Task: estimate the DFT (r2SCAN) result for Rh6CuGa5 [Cmmm].
Answer: formation energy -0.7 eV per atom

Task: estimate the DFT (r2SCAN) result for Ti4Co2AgIn4 [P2/m].
Answer: formation energy -0.3 eV per atom

Task: estimate the r2SCAN+U result for Rb2Ba4Mn5TeO18 [R-3m].
Answer: formation energy -2.2 eV per atom

Q: What does r2SCAN+rVV10 give for NaInTe2 [I4/mcm]?
A: The formation energy is -0.7 eV per atom.

Task: estimate the DFT (r2SCAN) result for Ca2ZnSbN [P4/mmm].
Answer: formation energy -0.9 eV per atom

Q: What does r2SCAN-L give for YAu2Sn [I4/mmm]?
A: The formation energy is -0.6 eV per atom.

Q: What does DFT (r2SCAN) give for KPH2 [Imm2]?
A: The formation energy is -0.4 eV per atom.

Task: estimate the DFT (PBEsol) result for ordered Sn0.6Si0.3Ge0.1 [R3m].
Answer: formation energy 0.1 eV per atom

Q: What does hybrid DFT (HSE06) give for RbRhS2 [R3m]?
A: The formation energy is -0.9 eV per atom.

Task: estimate the r2SCAN+SOC result for AgTe2S [Cm].
Answer: formation energy 0.0 eV per atom

Q: What does DFT (PBEsol) give for NiYb [Pnma]?
A: The formation energy is -0.3 eV per atom.
When it is measured, the formation enthalpy is -56 kJ/mol, or -0.2902 eV/atom (direct reaction calorimetry).

Task: estimate the r2SCAN+rVV10 result for Be7C2N2 [Fd-3m].
Answer: formation energy -0.7 eV per atom